DFT results

| formula | symmetry | case | method | remark | result | experiment |
|---|---|---|---|---|---|---|
| YTaAs | I4/mmm | +2.25% biaxial strain in the (001) plane, other dimensions held | r2SCAN meta-GGA | without LO-TO splitting | highest zone-center phonon frequency 204 cm⁻¹ | - |
| ordered Cd₀.₂₅Hg₀.₇₅SbAs | R3m, rhombohedral | - | PET-OMat-S (machine-learned potential) | doubtful: it relaxed to a cell whose proportions differ from the given one's by over 8% | volume 30 Å³ per atom | - |
| CuAu12Zn3 | P4/mmm | - | r2SCAN meta-GGA | - | mean interband ε2 from 800 to 2500 nm 31 | - |
| SrCO₃ | P2₁/m, monoclinic | (010) surface plane, slab thickness = 7.6 Å | TPSS | - | surface ionization energy 5.8 eV | - |
| SrGa₄O₇ | C2/c, monoclinic | - | r2SCAN meta-GGA | - | rms displacement along one axis at 298 K (Sr) 0.092 Å; rms displacement along one axis at 298 K (Ga) 0.079 Å; rms displacement along one axis at 298 K (O) 0.100 Å | - |
| ordered MgIn₀.₅Ga₀.₅ | P4/mmm, tetragonal | - | r2SCAN meta-GGA | - | wavelength (dip in reflectance) 630 nm; reflectance (dip in reflectance) 67 % | - |
| Rb₂NaAlAs₂ | Ibam, orthorhombic | - | r2SCAN+rVV10 | - | mean on site force constant (Rb) 29 N/m; mean on site force constant (Na) 45 N/m; mean on site force constant (Al) 123 N/m; mean on site force constant (As) 95 N/m | - |
| Y₂NiMnO₆ | P2₁/c, monoclinic | (111) surface plane, 3 O termination above O, from the bulk band edges | HSE06 hybrid DFT | - | surface ionization energy 7.1 eV | - |
| ZnAs₂O₄ | P4₂/mbc, tetragonal | - | r2SCAN meta-GGA | - | mean phonon frequency (Zn) 176 cm-1; mean phonon frequency (As) 226 cm-1; mean phonon frequency (O) 425 cm-1 | - |
| ordered InGa₀.₅Al₀.₅NP | Amm2, orthorhombic | - | HSE06 hybrid DFT | - | energy of mixing from Ga3AlN2P2 and In3AlN2P2 in the Amm2 structure -0.705 meV/atom | - |
| CrNiRuGa | F4̄3m, cubic | - | r2SCAN meta-GGA | - | states at the Fermi level per eV per atom of its element (Cr 3d) 0.86; states at the Fermi level per eV per atom of its element (Ni 3d) 0.12; states at the Fermi level per eV per atom of its element (Ru 4d) 0.69; states at the Fermi level per eV per atom of its element (Ga 4s) 0.024; states at the Fermi level per eV per atom of its element (Ga 4p) 0.11 | - |
| stannite Cu2CdSnS4 | I-42m | - | r2SCAN+rVV10 | - | density 4.83 g/cm³; energy above competing phases 7 meV/atom; cohesive energy 3.70 eV/atom | density 4.766 g/cm³ (tetragonal, X-ray density) |
| BaUSi₂O₈ | Cmcm, orthorhombic | hole carriers | r2SCAN+SOC | The holes are so heavy that they may hop rather than move in bands, which the calculation assumes | highest power factor over relaxation time (300 K) 6.6 ×10¹⁰ W/(m K² s); highest power factor over relaxation time (600 K) 6.7 ×10¹⁰ W/(m K² s); highest power factor over relaxation time (900 K) 5.9 ×10¹⁰ W/(m K² s) | - |
| Y₅ZrN₆ | C2/m, monoclinic | - | r2SCAN meta-GGA | - | shear modulus 138 GPa; Young's modulus 331 GPa | - |
| MnGaGe | P4/nmm, tetragonal | - | r2SCAN+SOC | - | net magnetic moment 1.0 μB per atom | saturation moment per atom 0.5533 μB (4.2 K, saturation magnetization) |
| NdSbO4 | P21/c | - | r2SCAN meta-GGA | - | electron Frohlich coupling 1.99; electron polaron binding 126 meV; electron polaron mass 0.80 m_e; mean longitudinal polar phonon 62 meV | - |